First-principles data

Compound  Space group  System  Method  Remark  Computed E$_{gap}$ [eV]  experiment
TiMo3  Immm  -  r²SCAN  -  0.00  -
W$_7$ReC$_8$  P$\bar{6}$m2, hexagonal  -  r²SCAN  -  0.00  -
Ba$_3$ZnP$_2$O  P4/mmm, tetragonal  under 3 GPa  evGW@r²SCAN  -  1.39  -
C$_{10}$H$_8$I$_2$N$_2$Pt  C2/c, monoclinic  under 1.5 GPa  HSE06+D3  -  2.46  -
TaAg2Cu  P4/mmm  -  mBEEF  -  0.00  -
La2Si2O7  C2/m  -  DD-RSH-CAM with spin-orbit coupling  -  8.13  -
Cs$_2$InAlSe$_4$  C2, monoclinic  -  HSE  -  3.30  -
Cu$_4$Zn$_2$SiGeS$_8$  Pm, monoclinic  -  HISS  -  2.80  -
TiV$_6$Cr$_2$  C2/m, monoclinic  -  r²SCAN  -  0.00  -
Gd$_7$YMo$_{12}$O$_{48}$  Cm, monoclinic  -  HSE  -  5.06  -
TiPt2Se6  P-3m1  at 4 GPa  rVV10  -  0.00  -
K2NaZnH5  I4/mcm  -  HSE  -  4.04  -
CuRhTe$_4$  P2/m, monoclinic  -  HSE  -  0.00  -
SrCuScSe3  Pnma  -  HSE  -  1.46  -
CuCoBr$_4$  I$\bar{4}$, tetragonal  -  r²SCAN+U+rVV10  -  0.66  -
CaMgSn$_2$O$_6$  R3, rhombohedral  -  HSEsol  -  4.35  -
CsRbCu$_2$F$_8$  I$\bar{4}$, tetragonal  -  r²SCAN  -  1.83  -
KYbPS$_4$  Pnma, orthorhombic  -  r²SCAN+rVV10  -  0.27  -
Mg$_3$Al$_2$SiO$_8$  Cm, monoclinic  (010)-plane biaxial strain: +1%, cell clamped out of plane  HSE  -  5.20  -
Li2Au2SeS  C2/m  2 + 2 superlattice  HSE  -  1.81  -
Cs$_3$Sm$_2$TbS$_6$  C2/m, monoclinic  -  HSE  4f levels left out  2.99  -
CdHg$_4$SeTe$_4$  Imm2, orthorhombic  -  TM  -  0.00  -
Ti2Mn  Cmcm  -  r²SCAN  -  0.00  -
Zn$_2$Si$_2$P$_2$SbAs  C2, monoclinic  -  DFT-LDA  -  0.81  -
Cu  R$\bar{3}$m, rhombohedral  -  HSE03+SOC  -  0.00  Cu (Fm-3m): band gap 0 eV (a metal, no gap)
UHg$_2$(10$\bar{1}$0) surface  P6/mmm, hexagonal  t$_{film}$ = 8.8 Å  MS-B86bl  -  0.00  -
zircon-type ErAsO$_4$  -  -  HSE  4f levels left out  6.06  -
AcCuTeO6  P312  -  HSE  -  2.52  -
GaAlO2  R-3m  -  r²SCAN  -  0.00  -
CaVSbO$_6$  P$\bar{3}$1c, trigonal  -  HSE  -  3.18  -
Rb$_3$ScO$_3$  C2/m, monoclinic  -  HSE  -  4.02  -
8H hexagonal perovskite LiBa$_4$Ta$_3$O$_{12}$  -  -  HSE06, corrected for spin-orbit coupling  -  4.66  -